compound  space group  system  method  remark  result  experimental value
Ba3CaNi intermetallic  Pm-3m  -  r2SCAN meta-GGA  -  imaginary part of the interband dielectric function at 3 eV 4.2; imaginary part of the interband dielectric function at 5 eV 2.5  -
LaAsS  Pnma  hole-type charge carriers  HSE06 + SOC  -  maximum S²σ/τ at 600 K for abs(S) ≥ 100 μV/K 12 ×10¹⁰ W/(m K² s)  -
Zr2Al5Si (zirconium aluminum silicide)  P-4m2  -  r2SCAN meta-GGA  -  average volume per atom 16.9 A^3/atom  -
lonsdaleite Si  -  +1.5% biaxial strain in the (0001) plane, other dimensions held  CAM-B3LYP  -  theoretical bandgap energy 3.74 eV  unstrained Si (4-layer polytype, P63/mmc): band gap = 1.2 eV (optical transmission)
Hf3MnNi12 intermetallic  P4/mmm  -  r2SCAN meta-GGA  -  magnetic polarization J 0.33 T; Fermi-level spin polarization -23 %  -
InGa2Te4 (indium gallium telluride)  P-42m  -  r2SCAN+rVV10  -  bandgap calculated with spin–orbit coupling (SOC) 0.00 eV  -
LiNbF6 (lithium niobium fluoride)  R-3  hole-type charge carriers  HSE06 + SOC  The holes are so heavy that they may hop rather than move in bands, which the calculation assumes  Seebeck coefficient at 600 K and a carrier concentration of 1e+18 cm⁻³ 920 μV/K; Seebeck coefficient at 600 K and a carrier concentration of 1e+19 cm⁻³ 722 μV/K; Seebeck coefficient at 600 K and a carrier concentration of 1e+20 cm⁻³ 524 μV/K; Seebeck coefficient at 600 K and a carrier concentration of 1e+21 cm⁻³ 325 μV/K  -
NaIn2GaBr4 (sodium indium gallium bromide)  P2/m  on the lattice of NaIn2GaI4  r2SCAN meta-GGA  -  lowest zone-centre optic mode frequency (negative when imaginary) -55.93 cm-1; mean high-frequency relative permittivity 4.145; zero-frequency electronic refractive index (directional average) 2.036  -
K3OI  Pm-3m  -  r2SCAN meta-GGA  -  proportion of the positive part of the thermal expansion coefficient α at 300 K cancelled by phonons with Grüneisen parameter γ < 0, from the r2SCAN functional 0.00 %  -
Mg2V2O7  C2/c  -  r2SCAN meta-GGA  -  maximum polar LO phonon wavenumber 1024 cm-1  -
K3Nb2S11 (potassium niobium sulfide)  C2/c  -  r2SCAN+rVV10  -  electron effective mass at 17° from the c axis 5.0 m₀; electron effective mass along b 5.5 m₀; m_n* at 17° to the bc-plane normal 10 m₀  -
Pd5SnP (palladium tin phosphide)  P4/mmm  -  r2SCAN meta-GGA  -  plasma frequency along the a axis 4.5 eV; c-axis plasma frequency 4.9 eV  -
Bi2S6O21  P-1  nitrogen-on-oxygen substitution, site 2i at 0.26 0.72 0.44, in the growth that favours it most  r2SCAN with HSE06 band edges  -  formation energy for E_F in the middle of the band gap 2.25 eV  -
MnCu4In intermetallic  F-43m  spins up-up-down-down  OFR2  -  magnetic moment per atom 0.00 μ_B/atom  -
TiCoPdGa intermetallic  F-43m  -  r2SCAN meta-GGA  -  bare Drude plasma energy 3.10 eV; lowest plasmon energy ħω_pl 14.81 eV; solar absorptance α_s (opaque) 50 %; T_vis of a 10 nm film 21 %; average interband ε₂ between 800 and 2500 nm 24  -
Hf3O3N2  Cmcm  chlorine-on-oxygen substitution, site 8f at 0 0.04 0.12  r2SCAN with HSE06 band edges  -  PL FWHM (300 K, hole capture, initial charge 0) 0.60 eV  -
PdPt9Ga2 intermetallic  P4/mmm  -  r2SCAN meta-GGA  -  Pd 4d partial density of states at the Fermi level per eV per Pd atom 0.85; Pt 5d partial density of states at the Fermi level per eV per Pt atom 0.98; Ga 4s partial density of states at the Fermi level per eV per Ga atom 0.088; Ga 4p partial density of states at the Fermi level per eV per Ga atom 0.11  -
I-42d CuGaSe2(110) on F-43m SiGe(110)  -  -  r2SCAN+rVV10 with HSE06 band edges  not checked against measurements  VBM of CuGaSe2 relative to SiGe -0.73 eV  -
Ca3Cu2O5  Immm  at 300 K  r2SCAN meta-GGA  -  size of cubic forces relative to harmonic forces in per cent for classical thermal motion 16; Γ_4ph as a percentage of Γ_total for heat-carrying phonons 11; off-diagonal contribution to lattice thermal conductivity in percent 7  -
CsRbPtH2  R3m  -  r2SCAN+rVV10  -  electron band mass 0.75 m₀  -
InO(OH)  Pmn21  -  r2SCAN meta-GGA  -  F_vib(50 K) 123 meV per atom; F_vib(100 K) 122 meV per atom; F_vib(200 K) 115 meV per atom; F_vib(298 K) 102 meV per atom; F_vib(600 K) 33 meV per atom; F_vib(1000 K) -107 meV per atom  -
Ag2MgSnS4 (silver magnesium tin sulfide)  P-42m  -  r2SCAN meta-GGA  -  crystal density 4.24 g/cm³; decomposition energy (negative if stable) 22 meV per atom; crystal binding energy relative to isolated atoms 3.47 eV atom⁻¹  -
BaMg11Zn intermetallic  C2/m  -  r2SCAN meta-GGA  -  lightness in the CIE L*a*b* color space 92; CIELAB a* (+ red, − green) 0.00; b* 0.00; CIE 1976 a,b chroma 0.00  -
CoAgCu3 intermetallic  R3m  -3% biaxial strain in the (0001) plane  vdW-DF-C09  -  magnetic moment per atom 0.30 μ_B/atom  -